Simulation summary

Compound; Space group; System; Method; Result; lab value
scandium trichloride; R-3, No. 148; -; r²SCAN+rVV10; "n(Sc 3d) per atom summed over filled states 1.5; n(Cl 3p) per atom summed over filled states 5.4; barycentre of the filled part of the Cl 3p band referenced to the valence band edge E_v -1.42 eV"; -
copper indium disulfide; Pna2_1, No. 33; -; HSE06+SOC; intrinsic carrier conc. (T = 900 K) 2.1e+16 cm⁻³; -
AgVP2O7; P21/c; -; r²SCAN+U; "D_calc 4.19 g/cm³; energy relative to competing phases -1 meV per atom"; -
indium manganite; P-1, No. 2; -; HSE06 hybrid DFT; maximum magnitude of the atomic-sphere moment μ(Mn) 3.32 Bohr magnetons; MnInO3 (hexagonal manganite, P63cm): ordered moment 3.25 μB (for Mn, 1.5 K, neutron powder diffraction)
RbCdInI4Br2; C2; -1.5% biaxial strain in the (001) plane; vdW-DF2; mean atomic volume 44.3 Å³/atom; -
Cs2Sc2NpS6; C2/m; -; r²SCAN+rVV10; "energy above the convex hull 0.0 meV per atom; atomisation energy per atom 5.03 eV atom⁻¹; D_calc 4.15 g/cm³; formation energy E_f calculated with spin–orbit coupling (SOC) -1.999 eV atom⁻¹"; -
NbNiCo4; F-43m; -; r²SCAN+rVV10; net magnetic moment μ 1.04 μ_B/atom; -
KHBr2; R-3m; -; SevenNet-0 (machine-learned potential); bulk elastic modulus 8 GPa; -
KPt2S3; R-3m; at 600 K; r2SCAN meta-GGA; "lattice thermal conductivity (κ_l) along [100] 2.3 W/m-K; phonon thermal conductivity along b 2.3 W/m-K; lattice thermal conductivity along the c axis 0.33 W/m-K"; -
Sr2CN2F2; P-3m1, No. 164; -; optPBE-vdW; lowest optical phonon frequency at Γ (imaginary shown as negative) 67.26 cm⁻¹; -
Na3PaI6Br2; C2/m, No. 12; -; r²SCAN+rVV10; "principal EFG component V_zz at the Pa site 6.25 ×10²¹ V/m²; Pa-site field-gradient asymmetry parameter 0.07; principal EFG component V_zz at the Br site -6.63 ×10²¹ V/m²; Br-site field-gradient asymmetry parameter 0.75; size of the Br NMR quadrupolar coupling C_Q 49.5 MHz; frequency of the uppermost Br NQR line 27.0 MHz"; -
LiNp2I8; P-1, No. 2; -; HSE06 hybrid DFT; calculated direct gap E_g^dir 0.44 eV; -
orthorhombic P2O5(100)/cubic PbSe(110); -; -; r²SCAN+rVV10 with HSE06 band edges; valence band step from PbSe to P2O5 -6.25 eV; -
cubic barium zirconium oxide; -; conduction-band electrons; r²SCAN+SOC; "(S²σ/τ)_max at T = 300 K subject to abs(S) ≥ 100 μV/K 13 ×10¹⁰ W/(m K² s); (S²σ/τ)_max at T = 600 K subject to abs(S) ≥ 100 μV/K 42 ×10¹⁰ W/(m K² s)"; -
La2Pd3AuGa4; P-4m2, No. 115; -; r2SCAN meta-GGA; "ε_1 at 633 nm -8.0; imaginary part of the dielectric constant at a wavelength of 633 nm 14"; -
ZnBeS2; Pmn2_1, No. 31; hole carriers; HSE06+SOC; (S²σ/τ)_max at T = 600 K subject to abs(S) ≥ 100 μV/K 19 ×10¹⁰ W/(m K² s); -
Zn3TeS2; Cc, No. 9; -; r2SCAN meta-GGA; "r2SCAN work of adhesion to Ag(001) 0.37 J/m^2; interface energy γ_int with the (001) face of silver from r²SCAN 0.99 J/m^2; wetting ratio with the silver (001) surface calculated using the r²SCAN meta-GGA 0.19"; -
(CH3NH3)2KRuBr6; P-3m1, No. 164; -; r²SCAN+rVV10; net magnetic moment μ 0.04 μ_B/atom; -
Ba2PdH4; Pnma; -; r2SCAN meta-GGA; "per-axis rms displacement of Ba atoms from equilibrium at 0 K 0.041 Å; per-axis rms displacement of Pd atoms from equilibrium at 0 K 0.045 Å; per-axis rms displacement of H atoms from equilibrium at 0 K 0.167 Å"; -
Ba2Cu2Zn3; C2/m, No. 12; -; r2SCAN meta-GGA; "n(Ba 5p) per atom summed over filled states 6.0; occupied Ba 5p band center relative to the Fermi level -14.15 eV; n(Cu 3d) per atom summed over filled states 9.8; occupied Cu 3d band center relative to the Fermi level -3.10 eV; n(Zn 3d) per atom summed over filled states 10; occupied Zn 3d band center relative to the Fermi level -7.36 eV"; -
Cs2WBr2F4; I4/mmm, No. 139; -; r²SCAN+U+rVV10; Weiss temperature θ_W -5.7 K; -
Sr4AgSn3; Pmm2; -; r2SCAN meta-GGA; "closest Ag–Sn contact distance 2.81 Å; Sn–Sn nearest-neighbor distance 2.97 Å; closest Sr–Ag contact distance 3.41 Å; closest Sr–Sn contact distance 3.44 Å"; -
CoTh2I2; C2/m, No. 12; -; r²SCAN+rVV10; DOS at E_F with SOC 0.48 per eV per atom; -
Y4Rh2Zn; P4/mmm, No. 123; -; r2SCAN meta-GGA; worst-axis ρ_0λ 15.1 ×10⁻¹⁶ Ω m²; -